Q: What does r²SCAN give for cubic ZrCo4Au (space group No. 216)?
A: The total magnetic moment per atom is 1.03 μB/atom.

Task: estimate the r2SCAN+rVV10 result for triclinic Cu2O(SeO3) (space group No. 2).
Answer: total magnetic moment per atom 0.00 μB/atom
Experiment gives Cu2O(SeO3) (P213) a net moment of 0.143 μB/atom (at 2 K, by SQUID magnetometry, on a single crystal).

Q: What does r²SCAN give for monoclinic MgVO2 (space group No. 13)?
A: The total magnetic moment per atom is 0.00 μB/atom.

Task: estimate the r²SCAN result for La2MgMn2P2N2 (space group I4/mmm).
Answer: total magnetic moment per atom 0.00 μB/atom

Q: What does r2SCAN+D3(BJ) give for tetragonal EuOI (space group No. 129)?
A: The total magnetic moment per atom is 2.00 μB/atom.

Q: What does r²SCAN give for tetragonal HfSiSe (space group No. 129)?
A: The total magnetic moment per atom is 0.00 μB/atom.

Task: estimate the r²SCAN result for tetragonal ZrMn2As2 (space group No. 139).
Answer: total magnetic moment per atom 1.31 μB/atom

Task: estimate the r²SCAN result for Ni4Rh3Zn (space group I4/mmm).
Answer: total magnetic moment per atom 0.69 μB/atom

Q: What does r²SCAN give for tetragonal Fe2CrGe (space group No. 139)?
A: The total magnetic moment per atom is 0.46 μB/atom.

Q: What does r²SCAN give for orthorhombic Hf12Re3Os6Ag5 (space group No. 65)?
A: The total magnetic moment per atom is 0.00 μB/atom.

Q: What does r²SCAN give for rhombohedral PdAl4Si (space group No. 166)?
A: The total magnetic moment per atom is 0.00 μB/atom.

Task: estimate the r2SCAN+rVV10 result for InAsTe3 (space group Cm).
Answer: total magnetic moment per atom 0.00 μB/atom

Q: What does r²SCAN give for Th4Ge3Sb (space group Cmmm)?
A: The total magnetic moment per atom is 0.00 μB/atom.

Q: What does r2SCAN+U give for monoclinic La2NiO5 (space group No. 8) (remark: the magnetic order is undecided)?
A: The total magnetic moment per atom is 0.13 μB/atom.

Task: estimate the r²SCAN result for orthorhombic TiW2Re (space group No. 71).
Answer: total magnetic moment per atom 0.00 μB/atom

Task: estimate the r2SCAN+rVV10 result for InNiO3 (space group R3c).
Answer: total magnetic moment per atom 0.20 μB/atom